First-principles data

## TiBr2F in No. 71
DFT-HSE06 results
calculated band gap: 2.52 eV

## BeSO4 in I-4, at 4.5 GPa
PBE0@PBE results
calculated band gap: 10.15 eV

## SrYAuSe3 in No. 12
DFT-HSE06 results
calculated band gap: 0.58 eV

## Tm5Si2Sb2 in No. 64
DFT-r2SCAN results
remark: 4f levels left out
calculated band gap: 0.00 eV

## KLi2Bi3S6 in No. 12
DFT-HSE06 results
calculated band gap: 1.93 eV

## TiPtNiZn in No. 22
DFT-HSE06 results
calculated band gap: 0.00 eV

## Lu2Zr2O7 in No. 12
DFT-HSE06 results
calculated band gap: 5.82 eV

## Bi4O5Br2 in No. 4
DFT-HSE06 results
calculated band gap: 3.68 eV
observed: Bi4O5Br2 (monoclinic, P21): band gap 2.27 eV (powder, nanostructure, UV-Vis diffuse reflectance)

## Zn2SnSe4 in No. 82
DFT-HSE06 results
calculated band gap: 1.77 eV

## Rb3Dy3NpS8 in R-3m
r2SCAN+rVV10 results
remark: 4f levels left out
calculated band gap: 1.50 eV

## FeCo6Ni5 in No. 71
DFT-r2SCAN results
calculated band gap: 0.00 eV

## In5SbSe9 in P31m
optB88-vdW results
calculated band gap: 0.24 eV